DFT results

With r2SCAN+rVV10, we obtain for trigonal RbAgNbBr<sub>6</sub> in P-31c an energy above hull of 80 meV/atom, a cohesive energy of 3.26 eV/atom and a density of 4.13 g/cm³. Calculations on the (013) face of orthorhombic TaCoB in Pnma with r2SCAN meta-GGA yield a surface energy of 3.30 J/m². With r2SCAN+rVV10, we obtain for a Cu(001)/MoO<sub>2</sub>(−101) stack a work of separation of 1.39 J/m², a work of adhesion (at most twice the metal's surface energy) of 1.39 J/m², a contact angle of 108 degrees and a spacing of 1.49 Å. With r2SCAN meta-GGA, we obtain for trigonal TlPd<sub>2</sub>Se<sub>3</sub> in P-3m1 a net magnetic moment of 0.00 μB per atom. Calculations on orthorhombic Sc<sub>6</sub>PtAg<sub>5</sub> in Immm with r2SCAN meta-GGA yield a unscreened plasma energy of free electrons of 4.17 eV, a least unscreened plasma energy over polarisations of 3.65 eV, a lowest plasmon of 11.32 eV, a plasmonic quality −ε1/ε2 at 633 nm of 0.51, a sunlight absorbed by an opaque piece of 40 % and a daylight through a 10 nm film of 54 %. Calculations on hexagonal PbSe in P6<sub>3</sub>/mmc with r2SCAN meta-GGA yield a volume of 29.9 Å³ per atom. In experiments on PbSe (Fm-3m), the volume is 28.71 Å³/atom (diffraction). Calculations on orthorhombic La<sub>5</sub>Pt<sub>2</sub>Si<sub>2</sub> in Cmce with r2SCAN meta-GGA yield a plasma frequency of 1.92 eV, a rms Fermi velocity of 2.06 ×10⁵ m/s, a resistivity times mean free path of 29.6 ×10⁻¹⁶ Ω m², a lowest plasma frequency of 1.50 eV, a highest plasma frequency of 2.15 eV and a resistivity times mean free path along best axis of 24.0 ×10⁻¹⁶ Ω m². Calculations on orthorhombic CaRuB<sub>4</sub> in Cmmm with r2SCAN meta-GGA yield an interband ε2 (0.5 eV) of 11, an interband ε2 (0.75 eV) of 15, an interband ε2 (1 eV) of 9.8, an interband ε2 (1.25 eV) of 16, an interband ε2 (1.5 eV) of 17 and an interband ε2 (2 eV) of 16. With r2SCAN meta-GGA, we obtain for hexagonal Ti<sub>3</sub>Ru<sub>2</sub>In<sub>3</sub> in P-62m a formation energy of -0.41 eV per atom. Calculations on tetragonal Fe<sub>16</sub>Ti<sub>7</sub>O<sub>32</sub> in P-4 with r2SCAN+U yield a density of 4.63 g/cm³ and an energy above competing phases of 66 meV/atom. Calculations on monoclinic Sr<sub>3</sub>Sc<sub>2</sub>MoO<sub>9</sub> in C2/m with HSE06 hybrid DFT yield an electronic permittivity of 4.41, a refractive index of 2.10, a birefringence of 0.021, a reflectance below the gap of 0.126 and an electronic polarisability of 24.8 Å³ per formula unit. Calculations on tetragonal Hf<sub>2</sub>TaIn in P4/mmm with r2SCAN meta-GGA yield a bulk modulus of 123 GPa. Calculations on monoclinic RbUPuO<sub>6</sub> in C2/m with r2SCAN+U yield an energy above hull of 107 meV/atom and a density of 6.36 g/cm³. With r2SCAN with HSE06 band edges, we obtain for V<sub>Ga</sub> in CuAu-ordered Ga<sub>2</sub>AsP a zero phonon line (hole capture at charge -3) of 1.15 eV, a relaxation energy (hole capture at charge -3) of 0.17 eV, a mean phonon energy (hole capture at charge -3) of 24 meV, a lower bound on the Huang Rhys factor (hole capture at charge -3) of 7.1, a classical barrier to nonradiative capture (hole capture at charge -3) of 1.44 eV and an emission peak if radiative (hole capture at charge -3) of 0.98 eV. Calculations on Li(110) (Im-3m) on Ti<sub>8</sub>Se<sub>3</sub>(001) (C2/m), lattice match 3 with r2SCAN+rVV10 yield a work of separation of 1.62 J/m², a shortest distance across of 2.48 Å and a contact potential of -0.514 eV. With r2SCAN+rVV10, we obtain for the 121Sb Mössbauer parameters of orthorhombic YSb<sub>2</sub> in Cmce a mean isomer shift against InSb of -0.43 mm/s. Calculations on monoclinic Mg<sub>6</sub>Ag<sub>5</sub>Zn in P2/m with r2SCAN meta-GGA yield a permittivity at 633 nm (ε1) of -24 and a permittivity at 633 nm (ε2) of 23. With r2SCAN meta-GGA, we obtain for tetragonal VGaAl in I4/mmm a states at the Fermi level of 0.36 per eV per atom. With r2SCAN+rVV10, we obtain for monoclinic Hg<sub>3</sub>MoO<sub>4</sub> in C2/c (remark: without LO-TO splitting) a highest zone-center phonon frequency of 885 cm⁻¹. With HSE06 hybrid DFT, we obtain for CaMnO2Cl in C2/m a sizes of the largest moments within atomic spheres (Mn) of 3.25 μB. With r2SCAN meta-GGA, we obtain for alpha-GdB<sub>3</sub>O<sub>6</sub> a volume of 9.8 Å³ per atom. In experiments on it, the volume is 9.81 Å³/atom (diffraction). Calculations on hexagonal Nb<sub>6</sub>FeSb<sub>2</sub> in P-62m (lattice fixed to that of Zr<sub>6</sub>FeSb<sub>2</sub>) with MACE-MPA-0 (machine-learned potential) yield a shear modulus (Hill average) of 19.77 GPa, a Young's modulus (Hill average) of 53.67 GPa, an elastic constant C11 of 84.52 GPa, an elastic constant C12 of 68.66 GPa, an elastic constant C13 of 42.77 GPa and an elastic constant C33 of 90.08 GPa. Calculations on monoclinic CdV<sub>2</sub>Te<sub>4</sub> in C2/m with r2SCAN meta-GGA yield a lowest optical phonon at the zone centre (negative if imaginary) of 47.04 cm⁻¹. Calculations on Sr4Au5Zn2 in P2/m with r2SCAN meta-GGA yield a resistivity times mean free path along worst axis of 22.9 ×10⁻¹⁶ Ω m².